Task: estimate the DFT (PBE) result for Cu(AsF6)F (space group Imma).
Answer: density ρ 3.14 g/cm³, energy relative to competing phases -15 meV atom⁻¹ and cohesive energy E_c 3.51 eV atom⁻¹

Task: estimate the HSE06 hybrid DFT result for Y2Bi4O9 (space group C222).
Answer: theoretical E_g 1.4 eV

Task: estimate the r2SCAN meta-GGA result for Heusler Ru2MnGe.
Answer: total magnetic moment per atom 0.0 μ_B/atom

Q: What does r2SCAN meta-GGA give for cubic CsPbCl3?
A: The total magnetic moment per atom is 0.0 μ_B/atom.

Q: What does rev-vdW-DF2 give for a sheet of Sb2S3 (space group R-3m) (thickness 1 layer)?
A: The cleavage energy E_cl is 0.3 J/m2.

Q: What does DFT (PBEsol) give for YSi2TaO8 (space group I-4m2) (+4.5% shear strain between [001] and [110])?
A: The lowest zone-center optical phonon frequency (negative if imaginary) is 111.5 cm^-1, the mean electronic dielectric constant ε_∞ is 4.195 and the n_∞ (orientational average) is 2.048.

Task: estimate the r2SCAN meta-GGA result for CaPdH2 (space group P4/mmm).
Answer: density ρ 5.12 g/cm³, energy relative to competing phases 12 meV atom⁻¹ and N(E_F) 0.24 per eV per atom

Q: What does r2SCAN meta-GGA give for Pt2RhSi (space group C2/m)?
A: The density ρ is 15.13 g/cm³, the cohesive energy E_c is 5.92 eV atom⁻¹ and the N(E_F) is 0.74 per eV per atom.

Task: estimate the r2SCAN+rVV10 result for Cs2SnI6 (space group Fm-3m).
Answer: density ρ 4.86 g/cm³, energy relative to competing phases -34 meV atom⁻¹ and cohesive energy E_c 2.61 eV atom⁻¹

Task: estimate the PET-MAD-S 1.6 (machine-learned potential) result for Ti2HfC3 (space group I4/mmm).
Answer: lowest zone-center optical phonon frequency (negative if imaginary) 164.6 cm^-1

Q: What does DFT-LDA give for a sheet of 3R-MoS2 (space group R3m) (2 layers)?
A: The cleavage energy E_cl is 0.4 J/m2.

Q: What does r2SCAN+rVV10, averaged at 300 K give for Ba2PCl (space group R-3m)?
A: The mean hole effective mass m_h* is 3.77 m_e.

Task: estimate the r2SCAN+rVV10 result for NaGeTaO5 (space group C2/c).
Answer: heat of formation -2.5 eV atom⁻¹

Q: What does GFN1-xTB (tight binding) give for wurtzite BP (biaxially strained by +1% in the (0001) plane)?
A: The cell volume per atom is 12 Å³ per atom.
Experimentally, unstrained BP (F-43m) has a volume of 11.77 Å³/atom (diffraction).

Task: estimate the HSE (33% exact exchange) defect energies in mass action result for Be-doped (10^17.4 cm⁻³) GaAs alloyed with 32% AlAs and grown at 700 °C with an anion share of 0.5.
Answer: decimal logarithm of the hole number density per cubic centimetre 17.35 and solute supersaturation Δμ -0.729 eV

Q: What does r2SCAN meta-GGA give for Ir6Sn3Ge2B2 (space group P-62m)?
A: The density ρ is 13.49 g/cm³, the cohesive energy E_c is 5.77 eV atom⁻¹ and the N(E_F) is 0.302 per eV per atom.

Q: What does PBE0 give for Li2O (space group Fm-3m)?
A: The theoretical direct band gap is 7.835 eV.

Q: What does r2SCAN give for magnesium-doped InP with a dopant concentration of 10^17 cm⁻³, grown at 700 °C and anion share 0.7?
A: The decimal logarithm of the hole number density per cubic centimetre is 16.98 and the solute supersaturation Δμ is -0.651 eV.

Task: estimate the DFT (PBEsol) result for cubic TaC (+2.4% axial strain in the [001] direction).
Answer: electron-phonon resistivity at 300 K 17 μΩ-cm
In the lab, unstrained TaC (cubic (A1), Fm-3m) shows a resistivity of 25 μΩ cm.

Task: estimate the GLLB-SC result for LiAgTe (space group F-43m).
Answer: theoretical E_g 1.6 eV

Q: What does DFT (PBE) give for LaZrOs4 (space group P63mc)?
A: The density ρ is 15.05 g/cm³, the energy relative to competing phases is 124 meV atom⁻¹, the cohesive energy E_c is 7.45 eV atom⁻¹ and the N(E_F) is 1.00 per eV per atom.

Task: estimate the r2SCAN meta-GGA result for Zr5Si3 (space group I4/mcm).
Answer: heat of formation -0.8 eV atom⁻¹
Experimentally, Zr5Si3 (P63/mcm) has a formation enthalpy of -146.7 kcal/mol (298 K).

Task: estimate the DFT (PBEsol) result for LaRu2P2 (space group I4/mmm).
Answer: density ρ 7.849 g/cm³, average distance from each atom to its closest neighbor 2.495 Å, unit-cell edge length a 4.016 Å, c 10.57 Å and mean Ru-site bond distance (CN = 4) 2.317 Å
In the lab, it shows a = 4.025, c = 10.662 Å (ThCr2Si2-type tetragonal, powder X-ray diffraction).

Q: What does r2SCAN+rVV10 give for RbTl4Cl5 (space group R-3m)?
A: The heat of formation is -1.4 eV atom⁻¹.

Q: What does r2SCAN meta-GGA give for Lu2AsO2 (space group Ibam)?
A: The total magnetic moment per atom is 0.0 μ_B/atom.

Q: What does DFT (PBE) give for rhombohedral Sb (space group R-3m) (biaxially strained by +2% in the (0001) plane) (remark: without LO-TO splitting)?
A: The ω_max(Γ) is 138 cm^-1.
Experimentally, unstrained Sb (rhombohedral beta-phase (grey arsenic type), R-3m) has a highest zone-centre phonon of 149.2 cm⁻¹ (Raman spectroscopy).

Task: estimate the DFT (PBE) result for Ir4Sn7Sb6 (space group R-3).
Answer: density ρ 9.06 g/cm³, energy relative to competing phases 102 meV atom⁻¹, cohesive energy E_c 4.14 eV atom⁻¹ and N(E_F) 0.58 per eV per atom

Task: estimate the r2SCAN meta-GGA result for Tl5Sn3 (space group Cmcm).
Answer: theoretical E_g 0.0 eV

Q: What does PBEsol+D3(BJ) give for GeSiC2 (space group P-4m2)?
A: The heat of formation is 0.0 eV atom⁻¹.

Q: What does DFT (PBEsol) give for MgTiGeO5 (space group Amm2) (biaxially strained by +3% in the (100) plane)?
A: The cell volume per atom is 11 Å³ per atom.

Task: estimate the r2SCAN+rVV10 result for Rb2Ba2Pt (space group R-3m).
Answer: heat of formation -0.4 eV atom⁻¹

Q: What does r2SCAN meta-GGA give for YMnCo4 (space group P6/mmm)?
A: The density ρ is 7.33 g/cm³, the cohesive energy E_c is 4.48 eV atom⁻¹ and the N(E_F) is 0.65 per eV per atom.